[HSE06] cubic MnCsF3 (space group Pm-3m): calculated smallest direct gap = 6.14 eV
[HSE06] AgBiTi2O6 (space group R3): calculated smallest direct gap = 3.79 eV
[HSE06] Sc2Rh2O7 (space group Fd-3m): calculated smallest direct gap = 1.24 eV
[HSE06] thallium barium oxide Tl2BaO4 (space group Fd-3m): calculated smallest direct gap = 1.94 eV, calculated electronic band gap Eg with SOC included = 1.83 eV, calculated SOC-corrected minimum direct gap = 1.94 eV
[HSE06] calcium aluminum sulfide CaAl2S4 (space group Cccm): calculated smallest direct gap = 4.88 eV, calculated electronic band gap Eg with SOC included = 4.84 eV [lab value: CaAl2S4 (Fddd): optical gap = 4.83 eV (at 13 K, by optical absorption, on a single crystal), band gap = 4.63 eV (single crystal, 300 K, optical energy gap)]
[HSE06] Ga3AlN4 (space group Cm): calculated smallest direct gap = 3.73 eV, calculated electronic band gap Eg with SOC included = 3.73 eV [lab value: Al0.25Ga0.75N (alloy, amorphous): optical gap = 4.1 eV (film, from transmission cutoff near 300 nm, UV-visible transmission); Ga3AlN4 (alloy, P63mc): band gap = 3.95 eV (film, 106 nm, 300 K, spectroscopic ellipsometry)]
[r2SCAN+rVV10] gallium aluminum phosphide Ga3AlP4 (space group I-42m): calculated smallest direct gap = 1.87 eV
[HSE06] C10H12N2OS2 (space group P-1): calculated smallest direct gap = 3.26 eV, calculated electronic band gap Eg with SOC included = 3.10 eV
[HSE06] CaBa2O2F2 (space group I4/mmm): calculated smallest direct gap = 4.28 eV, calculated electronic band gap Eg with SOC included = 4.27 eV
[GW (G0W0@r2SCAN)] CaMg2(SO4)3 (space group P63/m): calculated smallest direct gap = 9.86 eV, quasiparticle renormalization factor Z at the VBM = 0.82, quasiparticle weight at the conduction band minimum = 0.88
[HSE06] PbCsBSe3 (space group P6_3/mmc): calculated smallest direct gap = 0.97 eV, calculated electronic band gap Eg with SOC included = 0.87 eV
[r2SCAN+U] strontium scandium molybdenum oxide Sr4ScMoO8 (space group P2/m): calculated smallest direct gap = 0.79 eV